First-principles data

SnGe3Si8 (P3m1) by GFN1-xTB (tight binding) (remark: without LO-TO splitting) => highest phonon wavenumber at q = 0 (without LO–TO splitting) 451 cm⁻¹
RbCeBeSe3 (P21/m) by r2SCAN+rVV10 => d_NN(Be–Se) 2.18 Å, d_NN(Ce–Se) 2.93 Å, d_NN(Rb–Se) 3.43 Å
chalcopyrite magnesium silicon phosphide (I-42d) by DFT-HSE06 => theoretical direct gap E_g^dir 1.96 eV; vs experiment: band gap = 2.2 eV
GaAlS3 (Cc) by DFT-r2SCAN => Ga-projected mean phonon frequency 179 cm⁻¹, Al-projected mean phonon frequency 326 cm⁻¹, S-projected mean phonon frequency 260 cm⁻¹
Ba2BiSbO6 (R-3) by HSE06+BSE => BSE refractive index at 589 nm 2.412
Ti2AsN (R3m) by DFT-r2SCAN => d_NN(Ti–N) 2.10 Å, d_NN(Ti–As) 2.59 Å
amorphous HfO2-Nb2O5-La2O3 (molar ratio 69.3:16.3:14.4) by r2SCAN+rVV10 (remark: a learned potential made the glass) => material density 7.389 g cm⁻³, modulus of elasticity in tension 117 GPa, mean number of nearest neighbours around a cation 6.45, average bond length 2.180 Å, formation energy per atom -3.52 eV atom⁻¹
zirconium dodecaboride (Fm-3m) by DFT-r2SCAN => critical temperature for superconductivity with Coulomb parameter μ* = 0.10 7.1 K, critical temperature for superconductivity with Coulomb parameter μ* = 0.16 3.7 K
Ru2Si(001)/NdPO4(010) contact by r2SCAN+rVV10 with HSE06 band edges (remark: this method failed a lab check: a barrier's change between two metals on one substrate; 4f levels left out) => electron Schottky barrier 2.92 eV, hole Schottky barrier 4.59 eV
HfPt4Se9Te (P3m1) by r2SCAN+rVV10 => lowest zone-center optical phonon frequency (negative if imaginary) 16.60 cm⁻¹
Ba2Au7Ga (P-4m2) by DFT-r2SCAN => mean atomic volume 24 Å³/atom
SrB2C2 (I4/mcm) by PET-MAD-S 1.6 (machine-learned potential) => enthalpy of formation -0.4 eV atom⁻¹
C8H10CdK2N2 (C2/c) by r2SCAN+rVV10 => average net Bader charge per K atom 0.85 e, average net Bader charge per Cd atom 0.99 e, average net Bader charge per C atom -0.42 e, average net Bader charge per N atom -1.17 e, average net Bader charge per H atom 0.30 e
ScRu6As4 (P-6m2) by DFT-r2SCAN => mean atoms-in-molecules (AIM) basin volume for Sc 11.3 Å3, mean atoms-in-molecules (AIM) basin volume for Ru 15.7 Å3, mean atoms-in-molecules (AIM) basin volume for As 15.0 Å3
lanthanum rhodate (Pnma), native Rh interstitial (Rh_i) by r2SCAN with HSE06 band edges => E_ZPL (hole capture, initial charge 0) 1.23 eV, reorganization energy for hole capture by the q = 0 defect 0.32 eV, average vibrational quantum for hole capture by a center of charge 0 35 meV, lower bound on the Huang–Rhys factor S for hole capture in charge state 0 9.0, classical barrier for nonradiative hole capture in charge state 0 0.65 eV, luminescence peak if a centre of charge 0 captures a hole radiatively 0.91 eV
La2Rh3CuP4 (P-4m2) by DFT-r2SCAN => density of states at the Fermi level 0.42 per eV per atom
cubic silicon nitride, (311) surface plane by DFT-r2SCAN (remark: may be polar) => E_surf 3.2 J/m²; vs experiment: Si3N4 (phase not stated): mean surface energy = 1.8 J/m² (powder, clean, not oxidised)
Pb2HgS2Te (I-4m2) by DFT-HSE06 (remark: doubtful: it includes the strain energy of another functional's geometry) => enthalpy of formation -0.2 eV atom⁻¹
Ca6Ni2Au (Immm) by DFT-r2SCAN => unscreened plasma energy of the conduction electrons 2.43 eV, lowest plasmon energy ħω_pl 10.01 eV, plasmonic quality factor −ε_1/ε_2 at 633 nm 0.69, absorptance averaged over the solar spectrum in the opaque limit 37 %, daylight transmission at 10 nm thickness 40 %, bandwidth of hyperbolic dispersion 0.00 eV
SrNiS2O (Cmcm) by r2SCAN+rVV10 => mean atomic volume 17 Å³/atom
LaRh3B2 (P6/mmm) by DFT-r2SCAN => plasma frequency 4.98 eV, v_F,rms 5.06 ×10⁵ m/s, product of electrical resistivity ρ and carrier mean free path λ 10.9 ×10⁻¹⁶ Ω m², ω_p,min 3.39 eV, maximum plasma frequency 7.16 eV, product of resistivity and electron mean free path along the most favourable axis 5.53 ×10⁻¹⁶ Ω m²
RbKPb2As2 (P3m1), neutral interstitial Li atom (Li_i), vs. pure elements, 24 atoms/cell by DFT-HSE06 (remark: doubtful: it includes the strain energy of another functional's geometry) => defect formation energy 0.3 eV
Zr2Co2Pd (P4/mbm) by DFT-r2SCAN => Zr 4d orbital occupancy per atom 3.1, band center ε_4d − E_F of occupied Zr states -2.39 eV, Co 3d orbital occupancy per atom 7.8, band center ε_3d − E_F of occupied Co states -2.13 eV, Pd 4d orbital occupancy per atom 9.2, band center ε_4d − E_F of occupied Pd states -3.22 eV
BaNbSbO6 (P-31c), N-for-O substitution (N_O), in the growth environment that most promotes this defect by r2SCAN with HSE06 band edges => formation energy with the Fermi level at midgap 3.82 eV